Computed values

formula, symmetry, system, method, remark, result, experiment
alpha-Cr, -, -, r²SCAN+SOC, -, DOS within ~0.4 eV of EF 0.679 states/eV per atom, -
Sc2AgGa, "P4/mmm, #123", -, GAM, -, DOS within ~0.4 eV of EF 0.845 states/eV per atom, -
Cs4RbKBi2, "P-62m, #189", -, N12, -, DOS within ~0.4 eV of EF 0.881 states/eV per atom, -
ZrSnSe4, -, sheet, HSE06, -, DOS within ~0.4 eV of EF 0.081 states/eV per atom, -
Co3BSn, "Pm-3m, #221", -, PBEsol, -, DOS within ~0.4 eV of EF 0.794 states/eV per atom, -
BaMgCuAs2, I-4m2, "neutral Ba vacancy, 25-atom cell", LDA, -, DOS within ~0.4 eV of EF 0.542 states/eV per atom, -
Pt2Ag, "P-3m1, #164", -, HSE06, -, DOS within ~0.4 eV of EF 0.639 states/eV per atom; Voigt–Reuss–Hill shear modulus 60.31 GPa; E_Hill 164.5 GPa; elastic constant C11 372.9 GPa; elastic constant C12 155.9 GPa; elastic constant C13 125.4 GPa, -
W, Im-3m, -, PBEsol, -, DOS within ~0.4 eV of EF 0.491 states/eV per atom; free-carrier plasma energy averaged over all directions 7.822 eV; ρ0λ averaged over transport directions 7.889 10⁻¹⁶ Ω m², "plasma energy = 7 eV (infrared surface-wave interferometry); W (Im-3m): product of resistivity and mean free path = 10.1 10⁻¹⁶ Ω m² (film, by Fuchs' model, Fuchs-Sondheimer fit of resistivity against thickness)"
Fe2CoPt3, "P4/mmm, #123", -, optPBE-vdW, -, DOS within ~0.4 eV of EF 0.937 states/eV per atom; spin polarisation of the electronic states near the Fermi level -40.17 %; max. atomic spin moment ms 2.791 μ_B, -
Ta2Co3Ru3, "Fmmm, #69", -, r²SCAN+rVV10, -, DOS within ~0.4 eV of EF 0.977 states/eV per atom, -
Sc6CoPtCu4, "C2/m, #12", -, r2SCAN, -, DOS within ~0.4 eV of EF 0.645 states/eV per atom; highest Γ-point phonon frequency of the simulation cell 268.8 1/cm; mixing energy relative to Sc3CoCu2 and Sc3PtCu2 in the Cmmm structure 15.33 meV/atom, -
Nb4RuIrCo6, P2/m, -, PBEsol, -, DOS within ~0.4 eV of EF 1.463 states/eV per atom; mixing energy relative to Nb2IrCo3 and Nb2RuCo3 in the R-3m structure 0.942 meV/atom, -
Nb3Si2, P4/mbm, "Fe substituting for Nb (4-fold site), 8.33% Fe", HSE06, -, DOS within ~0.4 eV of EF 0.364 states/eV per atom; spin polarisation of the electronic states near the Fermi level -16.63 %; total magnetization of the cell 3.143 μ_B; max. atomic spin moment ms 3.317 μ_B, -
TiTaMoCo, Imm2, -, PBEsol, -, DOS within ~0.4 eV of EF 1.071 states/eV per atom; spin polarisation of the electronic states near the Fermi level 3.36 %; max. atomic spin moment ms 0.331 μ_B, -
NbWSe3Te, "P3m1, #156", "substitutional Br on the Te site (Br_Te) (site 2 of 2), sublattice concentration 1/6", HSE06, -, DOS within ~0.4 eV of EF 0.375 states/eV per atom, -
In3TiCu2O6, "C2/m, #12", -, EV93, -, DOS within ~0.4 eV of EF 0.209 states/eV per atom, -
Hf3Te2, "I4/mmm, #139", "substitutional S on the Te site (S_Te), x_S = 10%", r²SCAN+D3(BJ), -, DOS within ~0.4 eV of EF 0.479 states/eV per atom, -
Mn4IrCoSi2, "P-4m2, #115", -, PBEsol, -, DOS within ~0.4 eV of EF 0.648 states/eV per atom; spin polarisation of the electronic states near the Fermi level 73.52 %; max. atomic spin moment ms 2.614 μ_B, -
TaSe2, P-6m2, -3% biaxial strain in the (0001) plane, HSE06+D3(BJ), -, DOS within ~0.4 eV of EF 0.529 states/eV per atom; energy relative to the unstrained structure 28.39 meV/atom; mean in-plane normal stress in the tension-positive convention -7.371 GPa, -
Y2PtZn5, "P2_1/m, #11", "substitutional Au on the Zn site (Au_Zn) (9-fold site), sublattice concentration 1/20", PBEsol, -, DOS within ~0.4 eV of EF 0.491 states/eV per atom, -
BaPdAlSi2, I-4m2, "Rb substituting for Ba, 1 in 5", PBEsol, -, DOS within ~0.4 eV of EF 0.297 states/eV per atom, -
Zr2GaN, "P6_3/mmc, #194", "substitutional Pb on the Zr site (Pb_Zr), sublattice concentration 1/16", WC, -, DOS within ~0.4 eV of EF 0.406 states/eV per atom, -
Cu2PdAuSn2, "I4mm, #107", 1:1 superlattice, HSE06, -, DOS within ~0.4 eV of EF 0.260 states/eV per atom, -
Sc2Ir6B, Fm-3m, "Y substituting for Sc, 1 in 8", rev-vdW-DF2, doubtful, DOS within ~0.4 eV of EF 0.463 states/eV per atom, -
Ta2VCN2, Ama2, -, PBEsol, -, DOS within ~0.4 eV of EF 0.301 states/eV per atom; Voigt–Reuss–Hill shear modulus 161.2 GPa; E_Hill 409.7 GPa; Hill-averaged Poisson ratio 0.271; isotropic aggregate VP 6.632 km s⁻¹; isotropic aggregate VS 3.717 km s⁻¹, -
TiMoSe2Te2, P3m1, "I substituting for Te (next to 3 Mo), 25% I", r²SCAN+rVV10, -, DOS within ~0.4 eV of EF 0.594 states/eV per atom, -
NiGa3, "P4_2/mnm, #136", -, PBEsol, -, DOS within ~0.4 eV of EF 0.425 states/eV per atom, -
Sn6Ge3Si, "Cm, #8", -, PBEsol, -, DOS within ~0.4 eV of EF 0.147 states/eV per atom, -
TaNb2Os3Rh6, "C2/m, #12", -, optPBE-vdW, -, DOS within ~0.4 eV of EF 0.749 states/eV per atom; mixing energy relative to TaOsRh2 and NbOsRh2 in the P4/mmm structure -0.043 meV/atom, -
beta-NiGa, -, -, WC, -, DOS within ~0.4 eV of EF 0.463 states/eV per atom, -
CoPt2, "Immm, #71", collinear uudd ordering, AM05, -, DOS within ~0.4 eV of EF 1.428 states/eV per atom; max. atomic spin moment ms 1.908 μ_B, -
Cu8In3Sn, "P3m1, #156", "neutral vacancy on the In sublattice (V_In) (next to 12 Cu and 4 In), 36-site supercell", PBEsol, -, DOS within ~0.4 eV of EF 0.287 states/eV per atom, -